DFT results

We ran r²SCAN on CsCd₂F₆ (P3̄1m) and found that its ε1 at 633 nm is -0.25 and its imaginary part of the relative permittivity at 633 nm is 2.2. When Ni₄GeSi₃ (P2₁/m) (at 600 K) is calculated with r²SCAN (remark: metallic, and in good metals electrons carry most of the heat; by PBEsol, their part is 74 W/(m K) at 300 K; the lattice part leaves out scattering by electrons, so may be too high), the phonon thermal conductivity (κph) is 3.9 W/mK, the isotopically pure lattice thermal conductivity is 4.0 W/mK, the phonon thermal conductivity κph in grains of size 100 nm is 3.1 W/mK, the thermal diffusivity due to phonons is 1.2 mm²/s, the CV/V is 3.28 MJ/(m³ K) and the heat-capacity-weighted relative anharmonic linewidth (% of phonon frequency) is 2.6. When Tm₃Cu₄Ge₄ (Immm) is calculated with r²SCAN, the volume is 16.9 Å³/atom. Experimentally, Tm3Cu4Ge4 (Immm) has a volume of 17.05 Å³/atom (diffraction). We ran HSE06+SOC on holes in PbSe2 (I4/mcm) and found that its Seebeck coefficient at 600 K and a carrier concentration of 1e+18 cm⁻³ is -47 uV/K, its Seebeck coefficient at 600 K and a carrier concentration of 1e+19 cm⁻³ is -12 uV/K, its Seebeck coefficient at 600 K and a carrier concentration of 1e+20 cm⁻³ is 123 uV/K and its Seebeck coefficient at 600 K and a carrier concentration of 1e+21 cm⁻³ is 52 uV/K. We ran r²SCAN on K3Si(NO3)F6 (P63/mmc) and found that its percentage lattice strain Δa/a at 1% volume dilatation is 0.28 and its percent change in lattice parameter c per 1% change in volume is 0.43. We ran r²SCAN on the Na_Mg defect in Mg₂CuAlSe₄ (I4̄2m) (1 in 8) and found that its unit-cell parameter a is 5.762 Å, its c-axis lattice parameter is 11.63 Å, its average distance from the dopant site to its 4 nearest neighbors is 2.717 Å and its change in average atomic volume is 1.255 %. When Ba₂OsBiO₆ (R3̄) (+1.5% uniaxial strain along [1-100], other dimensions held) is calculated with HSE (remark: not the ground state), the computed band gap Eg is 2.13 eV. When HfNbMn₃Zn (P6₃mc) (double counting: fixed, bands: r2scan, kelvin: 600) is calculated with r²SCAN+DMFT at 600 K with a fixed double counting, the smaller of the magnetic-ion shares of the valence and conduction band edge states in DMFT, taken as 0 when no gap exists or a wide band sets it is 0.00 %. We ran r²SCAN on SrAu2In (R-3m) and found that its per-atom electron population of the occupied Au(5d) states is 9.7, its barycentre of the filled part of the Au 5d band referenced to the Fermi energy is -4.69 eV, its per-atom electron population of the occupied In(5s) states is 1.5, its barycentre of the filled part of the In 5s band referenced to the Fermi energy is -5.80 eV, its per-atom electron population of the occupied In(5p) states is 2.7 and its barycentre of the filled part of the In 5p band referenced to the Fermi energy is -2.88 eV. When ZrTa₁₄W (Cmmm) is calculated with r²SCAN, the reflectivity for light of wavelength 450 nm is 42 %, the reflectivity for light of wavelength 550 nm is 37 %, the reflectivity for light of wavelength 633 nm is 54 % and the reflectivity for light of wavelength 650 nm is 59 %. When cubic LiCl(100) on a rhombohedral RbNdO₂(101̄4) substrate is calculated with r²SCAN+rVV10 with HSE06 band edges (remark: 4f levels left out), the band offset VBM(LiCl) − VBM(RbNdO₂) is -1.90 eV and the band offset CBM(LiCl) − CBM(RbNdO₂) is 1.21 eV. When the Mo_As defect in cesium tetrathioarsenate (Pnma) (in the growth that favours it most) is calculated with r²SCAN+rVV10 with HSE06 band edges, the charge-state +1 formation energy (EF at the VB maximum) is -1.91 eV, the charge-state 0 formation energy (EF at the VB maximum) is 0.04 eV and the charge-state -1 formation energy (EF at the VB maximum) is 3.00 eV.